r2SCAN predicts that CrRhTe2 in P-3m1 has a mass density of 7.93 g/cm3, an energy above the lowest-energy combination of other phases of 96 meV atom⁻¹, a cohesive energy per atom of 3.68 eV/atom and a N(E$_{F}$) of 0.62 per eV per atom.
r2SCAN gives TiRhSi in Pnma a mass density of 6.91 g/cm3, a cohesive energy per atom of 5.96 eV/atom and a N(E$_{F}$) of 0.84 per eV per atom.
PBEsol predicts that Sc3Si3H2 in Cmcm has a mass density of 3.44 g/cm3 and a N(E$_{F}$) of 0.33 per eV per atom.
r²SCAN+rVV10 predicts that LiGeBr3 in Pnma has a mass density of 4.19 g/cm3, an energy above the lowest-energy combination of other phases of 3 meV atom⁻¹ and a cohesive energy per atom of 3.05 eV/atom.
r²SCAN+rVV10 gives Th3Ni3Bi4 in I-43d a mass density of 12.23 g/cm3, an energy above the lowest-energy combination of other phases of -137 meV atom⁻¹ and a cohesive energy per atom of 5.14 eV/atom.
r2SCAN gives quartz (SiO$_{2}$) in P3$_{1}$21, No. 152 a mass density of 2.63 g/cm3, an energy above the lowest-energy combination of other phases of -390 meV atom⁻¹ and a cohesive energy per atom of 6.47 eV/atom. In the lab, it shows a density of 2.65 g/cm³ (β-quartz (low-temperature form, trigonal), 293 K) and a cohesive energy of 6.41 eV per atom (α-quartz).
r2SCAN gives orthorhombic ZrTaN$_{3}$ in Pnma, No. 62 a mass density of 9.83 g/cm3, a cohesive energy per atom of 7.05 eV/atom and a N(E$_{F}$) of 0.08 per eV per atom.
BEEF-vdW gives cubic LiAuZn$_{2}$ in Fm$\bar{3}$m, No. 225 a mass density of 8.91 g/cm3 and a N(E$_{F}$) of 0.27 per eV per atom.
r2SCAN predicts that BaGaSiH in P-3m1 has a mass density of 4.69 g/cm3 and a cohesive energy per atom of 3.49 eV/atom.
r2SCAN gives monoclinic LiYSiO$_{4}$ in P2$_{1}$/c, No. 14 a mass density of 4.01 g/cm3, an energy above the lowest-energy combination of other phases of 42 meV atom⁻¹ and a cohesive energy per atom of 6.33 eV/atom.
r2SCAN predicts that hexagonal Th$_{3}$Ni$_{2}$RhAl$_{3}$ in P$\bar{6}$2m, No. 189 (no spin) has a mass density of 9.32 g/cm3, a cohesive energy per atom of 5.52 eV/atom and a N(E$_{F}$) of 0.77 per eV per atom.
PBEsol predicts that full-Heusler LuNi$_{2}$Sn has a mass density of 10.86 g/cm3, an average distance from each atom to its closest neighbor of 2.733 angstrom, a unit-cell parameter a of 6.312 angstrom and a Ni-site bond length averaged over the 8 nearest neighbours of 2.733 angstrom. In experiments on it, a = 6.345 Å (diffraction).
r2SCAN gives tetragonal V$_{2}$ReO$_{6}$ in P4$_{2}$/mnm, No. 136 a mass density of 6.86 g/cm3, a cohesive energy per atom of 6.07 eV/atom and a N(E$_{F}$) of 0.336 per eV per atom.
r²SCAN+rVV10 predicts that monoclinic GaSiI$_{3}$ in P2$_{1}$/m, No. 11 has a mass density of 4.45 g/cm3 and a cohesive energy per atom of 2.79 eV/atom.
r2SCAN predicts that Lu3Pt4Al7 in Immm has a mass density of 9.98 g/cm3, a cohesive energy per atom of 5.34 eV/atom and a N(E$_{F}$) of 0.377 per eV per atom.
r2SCAN gives orthorhombic AlOCl in Pmmn, No. 59 a mass density of 2.84 g/cm3, an energy above the lowest-energy combination of other phases of -1 meV atom⁻¹ and a cohesive energy per atom of 5.20 eV/atom. Experimentally, it has a density of 2.6 g/cm³ (powder, X-ray density, X-ray diffraction).
r2SCAN gives tetragonal Rh$_{2}$CuIn in P4/mmm, No. 123 (no spin) a mass density of 10.94 g/cm3, a cohesive energy per atom of 4.49 eV/atom and a N(E$_{F}$) of 0.804 per eV per atom.
PBEsol predicts that cubic ordered MgAgSb$_{0.75}$As$_{0.25}$ in P$\bar{4}$3m, No. 215 has a mass density of 6.122 g/cm3, an average distance from each atom to its closest neighbor of 2.754 angstrom, a unit-cell parameter a of 6.405 angstrom, an average distance from Sb to its 4 nearest neighbors of 2.794 angstrom and an average distance from As to its 4 nearest neighbors of 2.713 angstrom.
r2SCAN gives hexagonal ZrCo$_{3}$B$_{2}$ in P6/mmm, No. 191 (no spin) a mass density of 7.90 g/cm3, a cohesive energy per atom of 5.85 eV/atom and a N(E$_{F}$) of 0.45 per eV per atom.
r²SCAN+U gives triclinic AgNi(SO$_{4}$)$_{2}$ in P$\bar{1}$, No. 2 a mass density of 4.10 g/cm3 and an energy above the lowest-energy combination of other phases of -4 meV atom⁻¹.
r2SCAN predicts that orthorhombic HfO$_{2}$ in Pbcn, No. 60 has a mass density of 9.51 g/cm3 and a cohesive energy per atom of 7.79 eV/atom. Experimentally, HfO2 (monoclinic, P21/c) has a cohesive energy of 7.81 eV per atom (atomization enthalpy at 298 K, thermochemical cycle). Experimentally, HfO2 (phase not stated) has a density of 10.108 g/cm³ (X-ray diffraction).
PBE predicts that ZrNi2Al3 in P6/mmm has a mass density of 5.38 g/cm3, an energy above the lowest-energy combination of other phases of 60 meV atom⁻¹, a cohesive energy per atom of 4.92 eV/atom and a N(E$_{F}$) of 0.41 per eV per atom.
r²SCAN+U predicts that Ba2Co2O5 in P4/mmm has a mass density of 6.21 g/cm3.
r2SCAN gives CeIr2 in Fd-3m a mass density of 15.98 g/cm3, an energy above the lowest-energy combination of other phases of -96 meV atom⁻¹ and a cohesive energy per atom of 6.90 eV/atom.
PBE predicts that tetragonal BaRhGa in P4/nmm, No. 129 has a mass density of 6.19 g/cm3, an energy above the lowest-energy combination of other phases of -25 meV atom⁻¹, a cohesive energy per atom of 3.99 eV/atom and a N(E$_{F}$) of 0.31 per eV per atom.
r2SCAN gives hexagonal Th$_{2}$Te in P6$_{3}$/mmc, No. 194 a mass density of 9.52 g/cm3, an energy above the lowest-energy combination of other phases of 218 meV atom⁻¹, a cohesive energy per atom of 5.33 eV/atom and a N(E$_{F}$) of 0.73 per eV per atom.
PBE gives monoclinic ScRe$_{2}$O$_{6}$ in P2$_{1}$/c, No. 14 a mass density of 8.32 g/cm3, an energy above the lowest-energy combination of other phases of 19 meV atom⁻¹, a cohesive energy per atom of 6.36 eV/atom and a N(E$_{F}$) of 0.35 per eV per atom.
r²SCAN+rVV10 predicts that rhombohedral NaPd$_{4}$P$_{2}$ in R$\bar{3}$m, No. 166 has a mass density of 7.37 g/cm3, an energy above the lowest-energy combination of other phases of 127 meV atom⁻¹, a cohesive energy per atom of 4.13 eV/atom and a N(E$_{F}$) of 0.51 per eV per atom.
r2SCAN gives tetragonal Cu$_{7}$PbSn in P4/nmm, No. 129 a mass density of 9.15 g/cm3, an energy above the lowest-energy combination of other phases of 50 meV atom⁻¹, a cohesive energy per atom of 3.65 eV/atom and a N(E$_{F}$) of 0.31 per eV per atom.
r2SCAN gives tetragonal Ni$_{2}$Cu$_{5}$Zn$_{4}$ in I4/mmm, No. 139 a mass density of 8.86 g/cm3, an energy above the lowest-energy combination of other phases of 20 meV atom⁻¹, a cohesive energy per atom of 3.27 eV/atom and a N(E$_{F}$) of 0.33 per eV per atom.
r²SCAN+rVV10 gives I-Cu2MoS4 in I-42m a mass density of 4.02 g/cm3, an energy above the lowest-energy combination of other phases of 68 meV atom⁻¹ and a cohesive energy per atom of 4.32 eV/atom.
r2SCAN gives monoclinic Be$_{2}$NbN$_{3}$ in C2/c, No. 15 a mass density of 4.38 g/cm3, an energy above the lowest-energy combination of other phases of 25 meV atom⁻¹ and a cohesive energy per atom of 5.86 eV/atom.